DFT results

* triclinic AgCl4H2 (P-1, #2): r2SCAN+rVV10 Curie Weiss temperature 19 K
* cubic CoGaIrSc (F-43m, #216): PBEsol+DMFT theoretical band gap 0.00 eV
* SrO2 (Immm): vdW-DF2 volume 16.3 Å³/atom; vs expt.: SrO2 (I4/mmm): volume = 13.76 Å³/atom (diffraction)
* orthorhombic Au5BiPd6 (Immm, #71): r2SCAN meta-GGA nearest neighbours (Pd–Au) 2.75 Å, nearest neighbours (Pd–Bi) 2.78 Å
* glaserite-type HoK3O8V2, p-type transport: HSE06 hybrid DFT highest power factor over relaxation time (300 K) 25 ×10¹⁰ W/(m K² s), highest power factor over relaxation time (600 K) 33 ×10¹⁰ W/(m K² s), highest power factor over relaxation time (900 K) 34 ×10¹⁰ W/(m K² s)
* V2GeC (P63/mmc): HSE06+D3 net magnetic moment 0.00 μB/atom
* rhombohedral Ni3O6Pt (R3, #146): r2SCAN+U shear modulus 82.1 GPa, Young's modulus 216 GPa, Poisson ratio 0.32, density 7.84 g/cm³, hydrostatic bulk modulus 194 GPa, universal anisotropy index 0.05
* hexagonal B2Cl3I3 (P-6, #174), at 1 GPa: rev-vdW-DF2 theoretical band gap 2.41 eV
* monoclinic Pt2S4Sr (001) (P21/m, #11), terminated by a half layer of Sr2S2, with S beneath, from the bulk band edges: HSE06 hybrid DFT surface ionization energy 4.09 eV
* tetragonal Cl5Fr2OPa (I4mm, #107): r2SCAN+rVV10 hole mass (in the ab plane) 15 m_e, hole mass (along c) 7.0 m_e
* monoclinic CrO6Pb3 (P21/m, #11): r2SCAN+U formation energy -1.55 eV/atom
* rhombohedral Mg4PtZn2 (R-3m, #166): r2SCAN meta-GGA mean Bader basin volume (Mg) 7.0 Å³, mean Bader basin volume (Pt) 34.5 Å³, mean Bader basin volume (Zn) 32.7 Å³
* rhombohedral Cu8In3Mg (R3m, #160): r2SCAN meta-GGA reflectance (450 nm) 68 %, reflectance (550 nm) 72 %, reflectance (633 nm) 72 %, reflectance (650 nm) 71 %
* rhombohedral Cu3HfS3Se (R3m, #160): PET-MAD-S 1.6 (machine-learned potential) volume 21.5 Å³/atom
* monoclinic Cr4NiO8Zn (Cm, #8): r2SCAN+U nearest neighbours (Zn–O) 1.96 Å, nearest neighbours (Ni–O) 1.97 Å, nearest neighbours (Cr–O) 1.98 Å
* monoclinic BGa2Ir2Sr2 (C2/m, #12): r2SCAN meta-GGA quadrupole coupling size (Ga) 37.0 MHz, highest NQR line (Ga) 20.7 MHz, field gradient Vzz (B) -2.44 ×10²¹ V/m², field gradient's asymmetry (B) 0.15, quadrupole coupling size (B) 2.40 MHz, highest NQR line (B) 1.20 MHz